DFT results

HSE06 hybrid DFT predicts that InGaF6 (R-3) has an E_f of -2.7 eV/atom.
r2SCAN meta-GGA gives the 237Np Mössbauer spectrum of NpP (Fm-3m) a Np Mössbauer isomer shift with respect to NpAl2 of 12 mm/s.
r2SCAN meta-GGA predicts that Ca2O4Zr (No. 61) has a density ρ of 4.02 g/cm³, an energy above the convex hull of competing phases of 43 meV/atom and a cohesive energy per atom of 6.47 eV/atom.
r²SCAN+U predicts that BiCoO6Sb (No. 102) has an occupation n_6s per Bi atom of 1.0, an occupied Bi 6s band centre relative to EF of -9.87 eV, an occupation n_6p per Bi atom of 1.1, an occupied Bi 6p band centre relative to EF of -5.08 eV, an occupation n_3d per Co atom of 7.1 and an occupied Co 3d band centre relative to EF of -2.44 eV.
r2SCAN meta-GGA gives HgZnCr2O8 (P-3m1) an effective mass of holes in the a–b plane of 2.9 m_0 and a c-axis hole effective mass of 1.6 m_0.
PBEsol+DMFT at 600 K with a fixed double counting gives YSc3Fe6Si2 (P3m1) (double counting: fixed, bands: pbesol, kelvin: 600) a magnetic-ion contribution to the states at the poorer edge of the DMFT gap (0 if there is no gap or a wide band sets it) of 0.00 %.
r2SCAN meta-GGA gives As3Fe2S (No. 6) an average Bader charge of Fe of 0.47 e, an average Bader charge of As of -0.11 e and an average Bader charge of S of -0.60 e.
r²SCAN+rVV10 predicts that cubic NaF(100) on cubic KCl(100), lattice match 2 has an interfacial work of separation of 0.215 J/m2, a d_min (film–substrate) of 2.88 angstrom and an interfacial dipole of 0.226 eV.
r2SCAN meta-GGA predicts that rock-salt TiC (Fm-3m) has an average volume per atom of 10 Å³ per atom. In the lab, it shows a volume of 10.13 Å³/atom (diffraction).
HSE06 hybrid DFT predicts that La5O12Sn2 (No. 12) has a maximum absolute site-projected moment within O spheres of 0.22 Bohr magnetons.
HSE06 hybrid DFT gives mobile holes (h⁺) in CdDy2Ge2 (No. 127) a peak relaxation-time-normalized power factor at 300 K of 0.0057 ×10¹⁰ W/(m K² s), a peak relaxation-time-normalized power factor at 600 K of 0.079 ×10¹⁰ W/(m K² s) and a peak relaxation-time-normalized power factor at 900 K of 0.73 ×10¹⁰ W/(m K² s).
SOGGA gives a neutral F monovacancy (VF) in ClFRb (No. 139) (30-atom cell) (remark: doubtful) a computed maximum gap around the Fermi energy of 1.370 eV.
r2SCAN meta-GGA gives Au2SrZn2 (No. 139) a bare plasma frequency ωpl of 5.92 eV, an RMS Fermi velocity of 8.46 ×10⁵ m/s, a ρλ of 12.9 ×10⁻¹⁶ Ω m², a minimum unscreened plasma frequency of 4.97 eV, a Drude plasma energy (maximum over directions) of 6.34 eV and a ρλ product along the best axis of 10.9 ×10⁻¹⁶ Ω m².
r2SCAN meta-GGA predicts that K2U3N6 (C2/m) has a conduction-band density-of-states effective mass of 23 m_0, an effective DOS Nc (T = 300 K) of 2.7e+21 per cm³, an energy of the next same-spin conduction band above the lowest conduction band of 0.07 eV, a valence-band hole effective mass of 32 m_0, a density of states effective mass of holes of 28 m_0 and an effective density of states in the valence band at 300 K of 3.6e+21 per cm³.
r²SCAN with HSE06 band edges gives Li on Sr's site in perovskite SrHfS3 (Pnma) (remark: further charges may be stable) a (3+/1−) defect level above the top of the valence band of 0.61 eV and a (3+/1−) defect level below the bottom of the conduction band of 1.71 eV.
r2SCAN meta-GGA gives HfZrNi2Cu2Al2 (P-4m2) a Zr NQCC (absolute value) of 1.64 MHz, a highest nuclear quadrupole resonance frequency of zirconium of 0.493 MHz, a principal EFG component Vzz at the Ni site of 0.11 ×10²¹ V/m², an EFG asymmetry parameter η at the Ni site of 0.70, a Ni NQCC (absolute value) of 0.431 MHz and a highest nuclear quadrupole resonance frequency of nickel of 0.233 MHz.